DFT results

Calculations on thallium dodecahydro-closo-dodecaborate in Fm-3 with GW (G0W0@r2SCAN) yield a calculated minimum direct band gap of 6.98 eV, a QP weight at the VBM of 0.81, a Z factor at the conduction band edge of 0.84, a calculated band gap in the presence of spin-orbit coupling of 5.83 eV and a calculated min. direct gap (incl. SOC) of 6.21 eV.
Calculations on zirconium(IV) selenide in P-3m1 with HSE06+D3 yield a calculated minimum direct band gap of 1.56 eV, a ρ of 5.81 g/cm3 and a signed distance to the hull of all other phases (positive above) of -86 meV/atom. In experiments on ZrSe2 (P-3m1), the smallest direct gap is 1.61 eV and the density is 5.48 g/cm³ (hexagonal).
Calculations on manganese(II) selenite in Pnma with hybrid DFT (HSE06) yield a calculated minimum direct band gap of 4.77 eV.
With GW (G0W0@r2SCAN), we obtain for delafossite AgRhO<sub>2</sub> in R-3m a calculated minimum direct band gap of 1.66 eV, a QP weight at the VBM of 0.71, a Z factor at the conduction band edge of 0.76, a calculated band gap in the presence of spin-orbit coupling of 1.47 eV and a calculated min. direct gap (incl. SOC) of 1.66 eV. In experiments on it, the optical gap is 1.7 eV (the onset of absorption, at an unstated temperature, by diffuse reflectance, on a powder in KBr).
With hybrid DFT (HSE06), we obtain for HgAs<sub>2</sub>S<sub>4</sub> in C2/m a calculated minimum direct band gap of 1.98 eV, a calculated band gap in the presence of spin-orbit coupling of 1.97 eV and a calculated min. direct gap (incl. SOC) of 1.97 eV.